Calculated properties

| Formula | Case | Functional | Modulus of rigidity (Hill average) [GPa] | VRH Young's modulus [GPa] | Elastic stiffness coefficient c$_{11}$ [GPa] | Elastic stiffness coefficient c$_{12}$ [GPa] | Elastic stiffness coefficient c$_{44}$ [GPa] | experimental value |
|---|---|---|---|---|---|---|---|---|
| Ge-I | at 4.5 GPa | DFT-PBEsol | 52.22 | 130.9 | 138.1 | 63.75 | 65.61 | Ge (Fd-3m) at ambient pressure: shear modulus = 53.82 GPa (298 K, quasi-isotropic), Young's modulus = 133 GPa (single crystal, 298 K, whisker, along its axis), C12 = 48.26 GPa; Ge (diamond structure, Fd-3m) at ambient pressure: C11 = 126 GPa (298 K); Ge (diamond, Fd-3m) at ambient pressure: C44 = 68.3 GPa (298 K, ultrasound) |
| NaCl-type IK | - | DFT-PBEsol | 6.12 | 15.73 | 29.64 | 3.51 | 3.48 | shear modulus = 5.96 GPa, Young's modulus = 14 GPa, C11 = 27.6 GPa (295 K), C12 = 4.3 GPa (rocksalt), C44 = 3.64 GPa (cubic, single crystal, 300 K) |